Calculated properties

crystal, space group, system, method, result, measured
Zr3Ni3Sb4, I-43d, -, "r²SCAN, harmonic", "first phonon band gap edge ratio from r2SCAN (upper/lower, 1 when there is no gap) 1.13; r²SCAN maximum phonon frequency ω_max 273 1/cm; softest optical mode frequency at the Γ point (r2SCAN, negative for an unstable mode) 94 1/cm; Sb phonon band center from r2SCAN 142 1/cm; RMS displacement of Sb along one axis at 298 K (r2SCAN) 0.069 angstrom; RMS displacement of Sb along one axis at 0 K (r2SCAN) 0.0336 angstrom", -
Na₂FeInO₄ (sodium iron indium oxide), No. 10, -, HSE06 hybrid DFT, calculated direct band gap 3.58 eV, -
Ba₂HoWO₆ (barium holmium tungsten oxide), No. 139, -, r²SCAN+U, volumetric mass density 8.04 g/cm3; energy above the convex hull of competing phases -14 meV per atom, -
Cu₂SbAsS₄, No. 11, -, r2SCAN meta-GGA, enthalpy of formation -0.3 eV atom⁻¹, -
cubic LaH₂, -, +1% biaxial strain in the (001) plane, r2SCAN meta-GGA, "lowest zone-center optical phonon frequency (negative if imaginary) 796.4 1/cm; e-ph resistivity at 300 K (I ∥ ab) 22.77 uOhm cm; ρc (phonon-limited, 300 K) 21.45 uOhm cm; dimensionless electron–phonon coupling λel-ph 0.263; electron mean free path at 300 K 7.927 nm", unstrained LaH2 (Fm-3m): resistivity 30 μΩ cm (295 K)
Cs₄Bi₂CdCl₁₂ (cesium bismuth cadmium chloride), No. 166, -, r²SCAN+rVV10, cell volume per atom 32 Å3/atom, -
2H-SnS2, P-3m1, "sheet, 3 layers", PBE+D3(BJ), cleavage energy 0.3 J m⁻², -
rutile-type SiO₂, -, -, HSE06 hybrid DFT, calculated direct band gap 7.66 eV, "optical gap 8.75 eV (single crystal, 290 K, optical absorption threshold)"
CuMnWCl6, P3, -, r²SCAN+U, energy above the convex hull of competing phases 26 meV per atom, -
intermetallic TiAg, No. 164, -, DFT (PBEsol), average DOS within approximately ±0.2 eV of the Fermi level 0.865 states/eV per atom; average vF 2.425 10⁵ m/s; unscreened plasma energy averaged over polarisation directions 2.966 eV; ab-plane unscreened plasma frequency 2.961 eV; intraband plasma frequency ωp (E ∥ c) 2.977 eV; directionally averaged resistivity–mean free path product 15.59 10⁻¹⁶ Ω m², -
WAlC₂ (tungsten aluminum carbide), No. 156, -, WC, enthalpy of formation 0.3 eV atom⁻¹, -
Al₂PAs, No. 115, -, DFT (PBEsol), transverse elastic wave velocity in the polycrystal 3.731 km/s; θD from the mean sound velocity 443.9 K, -